triclinic C26H20MnN10O4S2 (P-1); r²SCAN+rVV10 shifted to the HSE06 gap; RI at 589 nm (vibration direction 29° from a) 1.53; index of refraction at 589 nm along a principal axis tilted 20° from b 1.95; principal index of refraction at λ = 589 nm with vibration direction 5° from c 2.11
orthorhombic InGaAlSb3 (Cmc2_1); PET-MAD-S 1.6 (machine-learned potential) (remark: without LO-TO splitting); maximum zone-center phonon frequency (no LO-TO splitting) 312 cm^-1
monoclinic Ba3FeSb2O9 (C2/m); HSE06; computed energy gap 0.00 eV
hexagonal La3Pt2ZnIn3 (P-62m); r2SCAN; atomic volume 24.2 Å³/atom
K3BiNi2O6 (C2/m); r²SCAN+U; splitting between the top valence band and the next same-spin band 0.01 eV
tetragonal CrPt6Ga (P4/mmm); PBEsol+DMFT; largest lasting magnetic moment of any d shell in the paramagnetic regime 3.267 μB; max. d-shell μ_inst 3.575 μB
antifluorite-type rubidium oxide; HSE06+D3; atomic volume 24.0 Å³/atom; vs experimental value: volume = 25.52 Å³/atom (diffraction)
tetragonal Mg2Ga5 (I4/mmm); r2SCAN; mean Bader basin volume V_Bader of Mg 6.4 Å^3; mean Bader basin volume V_Bader of Ga 23.4 Å^3
Cu3GeS4 (I-42m), on the lattice of Ag3GeS4; HSE06; DOS near EF (about ±0.2 eV) 0.756 states/eV per atom
tetragonal RbPrTe4 (P4/nbm); r²SCAN+rVV10; rms thermal displacement of Rb atoms parallel to c at 298 K 0.135 Å; root-mean-square displacement of rubidium perpendicular to the c axis at 298 K 0.167 Å; rms thermal displacement of Pr atoms parallel to c at 298 K 0.131 Å; root-mean-square displacement of praseodymium perpendicular to the c axis at 298 K 0.103 Å; rms thermal displacement of Te atoms parallel to c at 298 K 0.137 Å; root-mean-square displacement of tellurium perpendicular to the c axis at 298 K 0.116 Å
trigonal Sr3Mg2Cu2As4 (P-3m1); HSE06; average electron effective mass 0.36 m0
tetragonal IrAuSn4 (P4/mmm); r2SCAN; average Ir Bader charge -1.31 e; average Au Bader charge -1.05 e; average Sn Bader charge 0.59 e
Na2CoF6 (Fm-3m); PBEsol (remark: doubtful); atomic volume 11.9 Å³/atom
Fm-3m TiN(100)/P2_12_12_1 BeO2H2(011); r²SCAN+rVV10 (remark: this method failed a lab check: work of separation); work of separation 0.615 J m-2
sphene (calcium titanium silicate) (C2/c), (100) slab; r2SCAN; surface formation energy 0.79 J m-2
tetragonal strontium lanthanum gallate (SrLaGaO4) (I4mm), gallium-site vacancy; r²SCAN with HSE06 band edges; zero-phonon transition energy for electron capture by the q = -2 defect 2.87 eV; relaxation energy for electron capture in charge state -2 0.78 eV; average phonon energy for electron capture in charge state -2 39 meV; lower limit of the Huang-Rhys parameter for electron capture at q = -2 19.8; classical energy barrier to non-radiative electron capture by the defect in charge state -2 1.40 eV; emission maximum assuming radiative electron capture by a center of charge -2 2.09 eV
orthorhombic Nb2PdSn (Immm), Sn-119 Moessbauer spectrometry; r2SCAN; chemical isomer shift of tin relative to SnO2 or CaSnO3 1.44 mm/s; tin quadrupole splitting Δ 1.04 mm/s; main component Vzz of the EFG tensor at Sn -12.5 ×10²¹ V/m²; EFG asymmetry parameter η at the Sn site 0.19
amorphous antimony-tellurium-selenium (5 at.% Sb, 23 at.% Te and 72 at.% Se); r²SCAN+rVV10 (remark: a learned potential made the glass); density 4.824 g/cm3; elastic modulus 15.700 GPa; mean coordination number 2.163; mean nearest-neighbour bond distance 2.530 Å; energy of formation 0.077 eV/atom
rhombohedral Ag2MnSnCl6 (R-3); r²SCAN+U+rVV10; mh (∥ ab) 3.8 m0; hole eff. mass (c direction) 2.7 m0
monoclinic CaLa5S6 (C2/m); r²SCAN+rVV10; reflection dip wavelength λ_dip 540 nm; reflectivity at the dip 14 %
cubic Ba2TlTaO6 (Fm-3m), +1.6% uniaxial strain parallel to [001]; HSE06; wavenumber of the lowest-lying optical phonon at the Brillouin zone centre (negative if imaginary) -97.26 cm^-1
tetragonal K4PdO4 (I4/m); r2SCAN; density of states at the Fermi energy 0.52 per eV per atom
tetragonal Ca2TeF2 (I4/mmm); r2SCAN; C11 129 GPa; C12 21.5 GPa; C13 33.6 GPa; C33 101 GPa; C44 23.8 GPa; C66 26.8 GPa
monoclinic NiCl2·2H2O (C2/m); r²SCAN+U+rVV10; nearest-neighbour bond length d(O–H) 0.97 Å; nearest-neighbour bond length d(Ni–O) 2.02 Å; nearest-neighbour bond length d(H–Cl) 2.22 Å
Ag3Sr gate electrode on SiO2; r²SCAN with HSE06 band edges (remark: a learned potential made the glass; doubtful); ΦBp 6.293 eV
Hg2In2ZrCl6 (C2/m); r²SCAN+rVV10 shifted to the HSE06 gap; real part of the refractive index for E ∥ b at 589 nm 2.56; RI (589 nm, ⊥ bc plane) 2.56; n (E ∥ c, λ = 589 nm) 4.14
orthorhombic CsLu7S11 (Cmce); AM05; computed energy gap 1.73 eV
A15 V3Au, V(2p) photoemission peak, reference: vanadium, in space group 229; r2SCAN; binding energy relative to the Fermi level 511.88 eV; ΔBE -0.22 eV; core-level shift excluding final-state screening 0.28 eV; core-hole screening contribution to the binding energy shift -0.50 eV
MnHgTe2 (R-3m), (11-20) surface, 5.7 Å film; HSE06 (remark: doubtful: it includes the strain energy of another functional's geometry); surface formation energy 0.33 J m-2
tetragonal Mn2RuSn (I-4m2), (001) slab, terminated by half a layer of MnSn over MnRu; r2SCAN; direction-averaged surface stress (tensile positive) 1.8 N/m
trigonal Ag2GaAlO4 (P-3m1), dysprosium atom occupying a silver lattice site; r²SCAN with HSE06 band edges (remark: further charges may be stable); number of unpaired spins in the +2 charge state (4f electrons not counted) 0.00; number of unpaired spins in the +1 charge state (4f electrons not counted) 1; number of unpaired spins in the 0 charge state (4f electrons not counted) 0.00
trigonal CaInIrO6 (P-31c); r2SCAN (remark: metallic, and in good metals electrons carry most of the heat); bulk-to-shear modulus ratio 2.22; longitudinal acoustic velocity 5.03 km/s; shear wave velocity 2.67 km/s; Debye sound velocity vD 2.98 km/s; characteristic Debye temperature Θ 374 K; minimum lattice thermal conductivity 1.0 W/(m·K)